Simulation summary

Ba1 Pd2 Sn5 [Immm, No. 71]; r2SCAN; interband contribution to ε<sub>2</sub> at 0.5 eV: 82; interband contribution to ε<sub>2</sub> at 0.75 eV: 56; interband contribution to ε<sub>2</sub> at 1 eV: 44; interband contribution to ε<sub>2</sub> at 1.25 eV: 29; interband contribution to ε<sub>2</sub> at 1.5 eV: 26; interband contribution to ε<sub>2</sub> at 2 eV: 20
Cu4 Gd1 In1 [F-43m, No. 216], (1 0 0) face, outermost layer a half-occupied layer of Gd, subsurface 2 Cu; r2SCAN; atom-projected moment m of the Gd atoms closest to the surface: 7.13 μ_B
R-3m LiCoO2(10-14) on P-4m2 AlInP2(001) [zincblende (100)]; r²SCAN+rVV10 with HSE06 band edges; E<sub>v</sub>(LiCoO<sub>2</sub>) - E<sub>v</sub>(AlInP<sub>2</sub>): -1.43 eV; E<sub>c</sub>(LiCoO<sub>2</sub>) - E<sub>c</sub>(AlInP<sub>2</sub>): 0.632 eV
cubic LiBr (110) deposited on orthorhombic RuSb<sub>2</sub> (110); r²SCAN+rVV10; work of interfacial separation: 0.34 J/m²; shortest nearest-neighbor distance across the interface: 2.90 angstrom; interface dipole: -0.19 eV
Hf3 O8 Pb1 [I-42m, No. 121]; PBEsol; mean clamped-ion dielectric constant: 5.872; orientationally averaged refractive index in the long-wavelength limit: 2.423; birefringence Δn (n<sub>e</sub> − n<sub>o</sub>): -0.151
Ti3Ni4Ga2 [R-3m], (0001) surface, no spin; r2SCAN; E<sub>surf</sub>: 1.6 J/m²
Co4 Mn3 [I4mm, No. 107]; PBEsol+DMFT; largest long-lived d-shell local moment in the paramagnetic state: 3.641 μ_B; largest instantaneous d-shell moment m<sub>inst</sub>: 3.784 μ_B
Cr1 Pa1 Se4 Tl2 [P2/m, No. 10]; HSE06; calculated electronic band gap: 0.1 eV
GaAsO4 [I41/amd]; r²SCAN+D3(BJ); volume: 10 Å³/atom [observed: GaAsO4 (P3121): volume = 13.63 Å³/atom (293 K, diffraction)]
Ga2 S3 [Imm2, No. 44], S<sub>i</sub>, growth conditions giving the lowest defect formation energy; r²SCAN with HSE06 band edges (remark: further charges may be stable); formation energy with the Fermi level at midgap: 1.61 eV
Rh3 Sb1 [Pm-3m, No. 221], +1.2% (001) biaxial strain; OFR2; DOS near E<sub>F</sub> (about ±0.2 eV): 0.553 states/eV per atom; average Fermi velocity: 3.295 10⁵ m/s; strain-induced change in total energy: 4.155 meV atom⁻¹; mean in-plane stress (negative in compression): 4.027 GPa
Er1 Ni1 Si3 [Cmmm, No. 65], (0 1 0) face, outermost layer 2 Si, subsurface Ni; r2SCAN; WF: 5.4 eV
As1 In3 S3 [Cm, No. 8]; HSE06+SOC; intrinsic thermopower at 900 K: -417 μV K⁻¹
Ag1 Se3 Te1 [C2/m, No. 12]; HSE06+SOC; undoped conductivity σ divided by scattering time τ at 300 K: 0.091 ×10¹⁸ per Ω m s; undoped conductivity σ divided by scattering time τ at 600 K: 1.2 ×10¹⁸ per Ω m s; undoped conductivity σ divided by scattering time τ at 900 K: 3.5 ×10¹⁸ per Ω m s
Pd1 S2 Sn1 [R-3m, No. 166]; HSE06; lowest Γ-point phonon frequency excluding acoustic modes (imaginary reported as negative): 96.71 cm⁻¹
F2 Tl1 V1 [R-3m, No. 166]; r²SCAN+U+rVV10; Tl 6s electron count per atom (filled states): 1.6; occupied Tl 6s band center relative to the Fermi level: -5.91 eV; Tl 6p electron count per atom (filled states): 1.4; occupied Tl 6p band center relative to the Fermi level: -2.88 eV; V 3d electron count per atom (filled states): 3.4; occupied V 3d band center relative to the Fermi level: -2.70 eV